Computed values

r²SCAN predicts that Sr2CaSi2 [Immm] has an electrons per atom (filled shells, Si 3p) of 4.0 and a band centre from the Fermi level (filled shells, Si 3p) of -1.64 eV.

PET-OMat-S+D3(BJ) (machine-learned potential) gives K2AuCuS2 [C2/m] a bulk modulus of 21 GPa.

r²SCAN predicts that PdGe (palladium monogermanide) [Cmcm] has a volume of 16.1 Å³/atom. In experiments on PdGe (Pnma), the volume is 15.75 Å³/atom (diffraction).

r²SCAN gives a neutral Fe vacancy in La4FeSb2S10 [Pbcm] (Fe-rich) a unrelaxed formation energy of 1.12 eV and a change of net moment of 4 μB.

HSE06+SOC predicts that conduction electrons in TlLuTe2 [R-3m] has a highest power factor over relaxation time (300 K) of 26 ×10¹⁰ W/(m K² s), a highest power factor over relaxation time (600 K) of 59 ×10¹⁰ W/(m K² s) and a highest power factor over relaxation time (900 K) of 90 ×10¹⁰ W/(m K² s).

r²SCAN predicts that Hf5ZrC4 [C2/m] has a field gradient Vzz (Zr) of -2.26 ×10²¹ V/m², a field gradient's asymmetry (Zr) of 0.55, a quadrupole coupling size (Zr) of 9.62 MHz and a highest NQR line (Zr) of 2.74 MHz.

r²SCAN predicts that an UPt4Au(100) slab [F-43m] (a half-occupied layer of U termination above 2 Pt) has a work function of 3.98 eV.

GGA-PBEsol predicts that ZrTa2Fe3 [P4/mmm] (no spin) has a volume of 14.4 Å³/atom.

r²SCAN gives La3Ni2Pd2Si4 [Immm] an interband ε2 (3 eV) of 11 and an interband ε2 (5 eV) of 8.1.

LDA predicts that Y6TaNbO14 [C2] (remark: doubtful: it includes the strain energy of another functional's geometry) has an energy of mixing from Y3TaO7 and Y3NbO7 in the C2221 structure of 0.083 meV/atom.

r²SCAN predicts that InGaB2P3Sb [Cm] (on the lattice of InGaB2As3Sb) has a lowest optical phonon at the zone centre (negative if imaginary) of 56.05 cm⁻¹.

r²SCAN gives Sc2HfRu3Ge3 [Amm2] a magnetisation of 0.001 T and a spin polarisation at Fermi level of 5 %.

r²SCAN gives La8Zn2Ge [C2/m] a formation energy of -0.28 eV/atom.

strained cells' levels (r²SCAN, without spin-orbit coupling) predicts that AgIn5S8 [F-43m] has a holes' deformation potential of 1.5 eV.

r²SCAN predicts that Th2Tl [I4/mcm] has an electrons per atom (filled shells, Tl 6p) of 2.0 and a band centre from the Fermi level (filled shells, Tl 6p) of -1.71 eV.

r²SCAN predicts that Na3YNp2S6 [C2/m] has a magnetisation of 0.33 T.